- RuAgPt2 (space group P3m1): DFT (PBEsol) resistivity times mean free path, ρλ (in the basal plane) 6.413 10⁻¹⁶ Ω m², resistivity times mean free path, ρλ (along c) 11.26 10⁻¹⁶ Ω m²
- Mg3NiPt2Sn3 (space group P-62m): r2SCAN meta-GGA mean absorption of a small sphere in water from 700 to 1350 nm 5.1 μm² per μm³, mean absorption of a small sphere in water from 400 to 700 nm 16.3 μm² per μm³
- half-Heusler lithium zinc antimonide: r2SCAN meta-GGA energy of formation -0.46 eV per atom
- indium(I) tetrafluoroborate (space group I41/amd): r2SCAN+rVV10 volume 16.1 Å³ per atom [observed: InBF4 (Pnma): volume = 16.09 Å³/atom (diffraction)]
- CsLiPt (space group P63/mmc): r2SCAN meta-GGA energy of formation -0.14 eV per atom
- SrGe2 (space group Cmcm): r2SCAN meta-GGA density 4.94 g/cm³, energy above competing phases 234 meV/atom, cohesive energy 3.52 eV/atom, states at Fermi level 0.53 per eV per atom
- dinickel silicide(110) slab (space group Fm-3m), 13.2 Å thick film: DFT (PBEsol) density of states within about 0.2 eV of the Fermi level 0.584 states/eV per atom
- Cs2CoO2 (space group C2/m): r2SCAN+rVV10 volume 28.2 Å³ per atom
- mercury(II) metavanadate (space group C2/m): r2SCAN+rVV10 volume 12.0 Å³ per atom [observed: HgV2O6 (Pbca): volume = 11.81 Å³/atom (diffraction)]
- PSCl3 (space group Pnma): r2SCAN+D4 volume 30.9 Å³ per atom
- WZ indium phosphide: r2SCAN meta-GGA bulk modulus 68 GPa [observed: InP (cubic, F-43m): bulk modulus = 71 GPa]
- CdInGaTe4 (space group I-4): DFT-LDA bulk modulus 35 GPa
- K4Te3 (space group P4/mmm): r2SCAN+rVV10 volume 41.0 Å³ per atom
- YRu2Ge2 (space group I4/mmm): PET-OMAD-S (machine-learned potential) shear modulus (Hill average) 56.29 GPa, Young's modulus (Hill average) 148.4 GPa, elastic constant C11 212.0 GPa, elastic constant C12 89.01 GPa, elastic constant C13 107.3 GPa, elastic constant C33 191.4 GPa
- NaCa3S2Br3 (space group P3m1): r2SCAN+rVV10 energy of formation -2.17 eV per atom
- NaPdPt (space group Imma): r2SCAN meta-GGA density 10.19 g/cm³, energy above competing phases -2 meV/atom, cohesive energy 3.93 eV/atom, states at Fermi level 0.42 per eV per atom